crystal & space group & case & functional & remark & calculated E$_g$ [eV] & measured \\
\hline
DyNiPtO$_4$ & P4/mmm & - & r2SCAN+U & 4f levels left out & 0.0 & - \\
tetragonal Li₂AcPuF₈ & I4̄, No. 82 & - & HSE06 & - & 3.7 & - \\
Sc$_4$PtNi$_2$Ga & R$\bar{3}$m & - & WC & - & 0.0 & - \\
AlSiS & R-3m & - & GW (G₀W₀@r2SCAN) & - & 1.8 & - \\
sodium iron double tungstate (NaFeW$_2$O$_8$) & P2/c & - & HSE06 & - & 3.7 & band gap = 2.3 eV (powder, optical) \\
Sr$_2$AlVO$_6$ & Fm$\bar{3}$m & lattice parameters set to Sr$_2$AlTaO$_6$ values & r2SCAN & - & 1.4 & - \\
Li2Sr2Zn15 & R-3m & - & r2SCAN & - & 0.0 & - \\
GdBi$_3$V$_4$O$_{16}$ & C222 & - & HSE06 & - & 4.0 & - \\
Cs$_5$U$_2$S$_4$ICl$_8$ & Immm & - & HSE06 & - & 2.9 & - \\
MnNb$_2$S$_6$ & C2/m & - & HSE06 & - & 0.1 & - \\
NiIrSb & P4/nmm & - & r2SCAN & - & 0.0 & - \\
NaAlSe$_2$ & I4/mcm & - & HSE06 & - & 3.2 & - \\
ordered K$_{1.5}$Na$_{0.5}$HfO$_3$ & C2/m & - & HSE06 & - & 6.1 & - \\
MgAgAs-type YbPdSb & - & - & HSE06 & - & 0.0 & - \\
MgAg$_2$Al$_2$ & C2/m & under an applied pressure of 1.5 GPa & HSE06 & - & 0.0 & - \\
Sr10O(PO4)6 & P3 & - & HSE06 & - & 4.3 & - \\
Ce2O3 & P-3m1 & on the r2SCAN+U structure & HISS & - & 4.1 & optical gap = 2.4 eV (at an unstated temperature, on a single crystal) \\
monoclinic Zn₃SSeTe & Cm, No. 8 & - & HSE06 & - & 2.1 & - \\
Zr$_6$NbIr$_5$ & Cmmm & - & r2SCAN & - & 0.0 & - \\
CaCu$_4$In & F$\bar{4}$3m & uniaxial strain ∥ [001]: +1.5%, transverse dimensions constant & WC & - & 0.0 & - \\
Mn3Al5 & Cmmm & +0.75% biaxial strain in the (001) plane & PBEsol & - & 0.0 & - \\
Y2Ru5B4 & Fmmm & - & r2SCAN & - & 0.0 & - \\
WTiS$_2$Se$_2$ & P$\bar{6}$m2 & - & rVV10 & - & 0.0 & - \\
Na$_2$NiMnO$_4$ & P2/m & - & HSE06 & - & 1.8 & - \\
HgZnO2 & R-3m & - & HSE06 & - & 2.2 & - \\
lanthanum yttrium oxide (LaYO$_3$) & R$\bar{3}$ & -1.5% isotropic strain within the (11$\bar{2}$0) plane & HSE06 & - & 5.5 & - \\
LiCdI$_3$ & C2/m & - & CAM-B3LYP & - & 6.7 & - \\
Ag$_2$Al$_5$ & C2/m & - & HSE06 & - & 0.0 & - \\
MgAl$_2$SiP$_4$ & Pmc2$_1$ & - & DD-r2SCANH & - & 2.8 & - \\
CsKRuO$_4$ & P2$_1$/m & - & HSE06 & - & 2.7 & - \\
Sr$_2$IrPt$_3$Si$_4$ & P$\bar{4}$m2 & - & r2SCAN & - & 0.0 & - \\
Mn$_3$As$_2$O$_8$ & P$\bar{1}$ & - & evGW@r2SCAN & not the ground state & 4.3 & - \\